Computed values

With r²SCAN+U shifted to the HSE06 gap, we obtain for F6MoW (space group R-3, No. 148) a refractive index at long wavelengths of 1.67, an electronic permittivity of 2.79, a refractive index at 589 nm of 1.71, a birefringence at long wavelengths of 0.024, a birefringence at 589 nm of 0.030 and a Abbe number of 23.
Calculations on scheelite-type AsNdO4 (temp. 300 K) with r2SCAN yield a median free path (heat carriers) of 41 nm, a median speed (heat carriers) of 3.1 km/s and a median lifetime (heat carriers) of 11 ps.
With r2SCAN, we obtain for Ge3La2Rh4Sn (space group P-4m2, No. 115) a plasma frequency of 4.02 eV, a rms Fermi velocity of 4.62 ×10⁵ m/s, a resistivity times mean free path of 14.8 ×10⁻¹⁶ Ω m², a lowest plasma frequency of 2.62 eV, a highest plasma frequency of 4.57 eV and a resistivity times mean free path along best axis of 11.5 ×10⁻¹⁶ Ω m².
With PBEsol, we obtain for NbW (space group Amm2, No. 38) (remark: doubtful) a density of states within about 0.2 eV of the Fermi level of 0.611 states/eV per atom.
With r²SCAN+rVV10, we obtain for HfRb2S3 (space group Cmcm, No. 63) an electron effective mass of 0.71 electron masses.
With TASK, we obtain for a neutral missing nitrogen atom (V_N) (site 2 of 2) in Ca3CrN3 (space group Cmcm, No. 63) (supercell of 28 atoms) a density of states within about 0.4 eV of the Fermi level of 0.210 states/eV per atom, a spin polarisation near the Fermi level of 46.55 % and a net spin moment of the cell of 4.982 μB.
Calculations on Ag3SbTe3 (space group R-3) with r²SCAN+rVV10 yield an energy above hull of 36 meV/atom, a cohesive energy of 2.89 eV/atom, a density of 7.24 g/cm³ and a formation energy with spin-orbit coupling of -0.053 eV/atom.
With HSE06, we obtain for Cl2F2InK (space group P4/mmm, No. 123) a calculated band gap of 4.8 eV.
With r²SCAN + spin-orbit coupling, we obtain for CFe4Zn (space group C2/c, No. 15) a magnetic anisotropy constant of 0.81 MJ/m³, a magnetic anisotropy energy of 0.083 meV per magnetic atom, a magnetic anisotropy field of 1.2 T, a magnetic hardness parameter of 0.61, a bound on the energy product of 554 kJ/m³ and a spin magnetisation of 1.67 T.
Calculations on a (100)-oriented arsenopyrite-type RuSSb surface (Sb termination above Ru, from the bulk band edges) with r2SCAN yield a surface ionization energy of 5.0 eV.
Calculations on F8SiZn2 (space group C2/m, No. 12) with HSE06 yield a calculated widest gap near the Fermi level of 7.101 eV and a calculated gap between filled and empty levels of 7.101 eV.
With r²SCAN+rVV10, we obtain for Br5KSrTl2 (space group Cmc21, No. 36) a quadrupole coupling size (Sr) of 12.3 MHz and a highest NQR line (Sr) of 2.04 MHz.
Calculations on zirconium replacing yttrium (Zr_Y) in CuS7SiY3 (space group P63, No. 173) with r²SCAN with HSE06 band edges (remark: further charges may be stable) yield a unpaired electrons (charge +1) of 0.00 and a unpaired electrons (charge 0) of 1.
Calculations on As6SiSn4 (space group Cc, No. 9) with r²SCAN+rVV10 yield an electrons per atom (filled shells, Sn 5s) of 1.5, a band centre from the Fermi level (filled shells, Sn 5s) of -7.51 eV, an electrons per atom (filled shells, Sn 5p) of 2.2, an electrons per atom (filled shells, Si 3p) of 2.5, an electrons per atom (filled shells, As 4s) of 1.7 and a band centre from the Fermi level (filled shells, As 4s) of -10.79 eV.
Calculations on electrons in Cu2HgSiSe3S (space group Cm) with r²SCAN + spin-orbit coupling (remark: The undoped crystal's own electrons and holes change the coefficient by 10 μV/K or more up to 10¹⁸ per cm³ at 600 K and up to 10¹⁹ at 900 K, and the second set's often at heavier doping and lower temperature too. Those values hang on the gap, and on giving electrons and holes the same relaxation time. r2SCAN usually makes a gap too narrow. HSE06 gives these bands a gap of 1.05 eV) yield a highest power factor over relaxation time (with a coefficient of at least 100 microvolt per K, 300 K) of 1.2 ×10¹⁰ W/(m K² s) and a highest power factor over relaxation time (with a coefficient of at least 100 microvolt per K, 600 K) of 9.9 ×10¹⁰ W/(m K² s).
Calculations on P3121 AlPO4(0001) on P3221 SiO2(10-10), fit 2 with r²SCAN+rVV10 yield a shortest distance across of 1.67 Å.
With r²SCAN+rVV10, we obtain for non-crystalline Hf0.76Al0.24O1.88 (remark: a learned potential made the glass) a density of 8.272 g/cm³, a Young's modulus of 149 GPa, a mean coordination of the cations of 6.01, a mean bond length of 2.055 Å and a formation energy of -3.61 eV/atom.
Calculations on SSiTe (space group P21/c, No. 14) with r²SCAN+rVV10 yield a gap slope with pressure of -156 meV/GPa, a calculated gap slope with log volume of 2.12 eV, a calculated least direct gap slope with log volume of 2.09 eV and a hydrostatic bulk modulus of 13.6 GPa.
With r²SCAN shifted to the HSE06 gap, we obtain for Mn2Na2S6Ti (space group C2/m, No. 12) a calculated onset above band gap of 0.15 eV, an onset of direct absorption at 10 per μm of 1.50 eV, a direct absorption at 589 nm of 22 per μm and an efficiency of an ideal solar cell 0.5 μm thick by direct absorption of 28.2 %.
Calculations on Cu4MgZn3 (space group P4/mmm, No. 123) with r2SCAN yield an interband ε2 (3 eV) of 13 and an interband ε2 (5 eV) of 4.8.
Calculations on O2Si (space group Ibam, No. 72) with r2SCAN yield a volume of 13 Å³ per atom. Experiment gives O2Si (P3221) a volume of 12.55 Å³/atom (diffraction).
Calculations on LaNa3Se6U2 (space group C2/m, No. 12) with r²SCAN+rVV10 shifted to the HSE06 gap yield a refractive index at 589 nm (at 31° from a) of 1.84, a refractive index at 589 nm (at 31° from b) of 1.85 and a refractive index at 589 nm (perpendicular to the ab plane) of 2.36.
With r2SCAN, we obtain for a (110)-oriented Ga2GeO5 surface (space group Pnnm, No. 58) (2 O termination above half a plane of Ga2Ge2O2 and O, from the bulk band edges) a surface ionization energy of 9.3 eV.
With r2SCAN, we obtain for Ni8P2S (space group C2/m, No. 12) a resistivity times mean free path along worst axis of 17.1 ×10⁻¹⁶ Ω m².
Calculations on Cs2CuI6Ir (space group Fm-3m, No. 225) with PBEsol yield a calculated band gap of 0.0 eV.
Calculations on AgCs2I6Sb double perovskite with r²SCAN+rVV10 yield an energy above hull of 14 meV/atom, a cohesive energy of 2.57 eV/atom, a density of 4.95 g/cm³ and a formation energy with spin-orbit coupling of -0.933 eV/atom.
Calculations on CaIrSn (space group Pnma) with r2SCAN yield a unscreened plasma energy of free electrons of 4.00 eV, a least unscreened plasma energy over polarisations of 3.34 eV, a lowest plasmon of 13.34 eV, a plasmonic quality −ε1/ε2 at 633 nm of 0.34, a sunlight absorbed by an opaque piece of 41 % and a daylight through a 10 nm film of 32 %.
With r2SCAN, we obtain for P2S8Zn3 (space group P-4n2, No. 118) (remark: signs depend on the cell's orientation) a second-harmonic coefficient (d31) of 16.3 pm/V.
With r²SCAN+U, we obtain for Cl6CuNiTl2 (space group I4/mmm, No. 139) an other spins edge below the valence band top of 0.20 eV and an other spins edge above the conduction band bottom of 1.23 eV.
Calculations on indium replacing cadmium (In_Cd) (site 3 of 3) in CdI2 (space group P-3m1, No. 164) (1/12 substitution) with MS-B86bl (remark: doubtful: it includes the strain energy of another functional's geometry) yield a substitution energy of 0.7 eV.
With r2SCAN, we obtain for LaMgPt2Ga (space group I-4m2) a formation energy of -1.0 eV per atom.
Calculations on Pt3HgCd2 (space group P4/nmm) with HSE06 yield a calculated band gap of 0.0 eV.